PBEsol predicts that antifluorite sodium telluride has a hole effective mass m_h* harmonically averaged over directions of 0.617 m_0, a polycrystalline shear modulus in the Voigt-Reuss-Hill approximation of 11.56 GPa, an E_Hill of 29.13 GPa, an elastic tensor component C11 of 34.35 GPa and an elastic tensor component C12 of 13.13 GPa.
rev-vdW-DF2 gives AlB5N6 (P-62m) (+3% uniaxial strain along [1-100]) (remark: doubtful) a hole effective mass m_h* harmonically averaged over directions of 1.092 m_0.
mBJ predicts that beta-cristobalite-type germanium dioxide (I-42d, no. 122) (remark: doubtful) has a hole effective mass m_h* harmonically averaged over directions of 3.810 m_0.
PBEsol gives wurtzite SiGe (P6_3mc, no. 186) (-2.4% (0001) biaxial strain, out-of-plane dimension fixed) (remark: doubtful: the gap is so narrow that the bands may be inverted) a hole effective mass m_h* harmonically averaged over directions of 0.192 m_0.
LDA predicts that BeCdSSe (R3m, no. 160) has a hole effective mass m_h* harmonically averaged over directions of 0.370 m_0.
Measurements on unstrained CdTe (F-43m) find a hole mass of 0.72 mₑ (of the heavy hole). mBJ gives zincblende cadmium telluride (+1.5% (001) biaxial strain, out-of-plane dimension fixed) a hole effective mass m_h* harmonically averaged over directions of 0.300 m_0.
PBE predicts that cubic sodium sulfide (remark: doubtful) has a hole effective mass m_h* harmonically averaged over directions of 0.990 m_0.
PBE+D3 predicts that cubic lithium bismuthide has a hole effective mass m_h* harmonically averaged over directions of 0.207 m_0.
PBE+D3(BJ) predicts that lithium arsenide (Li3As) (P6_3/mmc, no. 194) (at the lattice parameters of Li3P) has a hole effective mass m_h* harmonically averaged over directions of 0.553 m_0.
GFN1-xTB (tight binding) predicts that ZrTi3O8 (C222) (+1% uniaxial strain along [001]) (remark: doubtful) has a hole effective mass m_h* harmonically averaged over directions of 3.247 m_0.
PBE predicts that InAlN2 (R3m) (-0.8% biaxial strain in the (0001) plane) has a hole effective mass m_h* harmonically averaged over directions of 0.350 m_0.
RPBE predicts that InPS4 (I-4, no. 82) has a hole effective mass m_h* harmonically averaged over directions of 0.834 m_0.